Calculated properties

[DFT (r2SCAN)] LaPtIrGe2 (space group I-4m2): room-temperature resistivity = 70.6 μΩ-cm
[DFT (PBEsol)] NbVTa2 (space group Fm-3m), in the unit cell of NbVMo2: room-temperature resistivity = 14.3 μΩ-cm
[DFT (PBEsol)] NiAgCu2 (space group I-4m2): room-temperature resistivity = 2.7 μΩ-cm
[DFT (r2SCAN)] YAlSi2 (space group P-3m1): room-temperature resistivity = 25.7 μΩ-cm
[PBEsol with spin–orbit coupling] hafnium tin carbide MAX phase: room-temperature resistivity = 16.0 μΩ-cm
[DFT (r2SCAN)] HfAsS (space group Immm): room-temperature resistivity = 100.0 μΩ-cm
[DFT (PBEsol)] LaInAlGe2 (space group P3m1), in the unit cell of SrInAlGe2: room-temperature resistivity = 47.8 μΩ-cm
[DFT (r2SCAN)] PdAu (space group I41/amd): room-temperature resistivity = 3.6 μΩ-cm [experiment: PdAu (alloy, Fm-3m): resistivity = 23.53 μΩ cm (293 K, recommended value from a critical evaluation of measurements)]
[DFT (r2SCAN)] Ta2MoTc2 (space group Cmmm): room-temperature resistivity = 5.6 μΩ-cm
[DFT (PBEsol)] L10 FeNi: room-temperature resistivity = 2.7 μΩ-cm [experiment: FeNi (Fm-3m): resistivity = 45 μΩ cm (nominal composition, typical value)]
[DFT (PBEsol)] Sc5Ge4 (space group Pnma): room-temperature resistivity = 160.0 μΩ-cm
[DFT (r2SCAN)] SrAg5 (space group P6/mmm): room-temperature resistivity = 7.8 μΩ-cm
[DFT (PBEsol)] ordered Ti2CGe0.5Sn0.5 (space group P-6m2): room-temperature resistivity = 18.4 μΩ-cm
[DFT (r2SCAN)] LaCoNiAs2 (space group P4/nmm): room-temperature resistivity = 37.0 μΩ-cm
[DFT (r2SCAN)] HoAuAl (space group Pnma): room-temperature resistivity = 41.0 μΩ-cm
[DFT (r2SCAN)] TaW (space group Cm): room-temperature resistivity = 8.9 μΩ-cm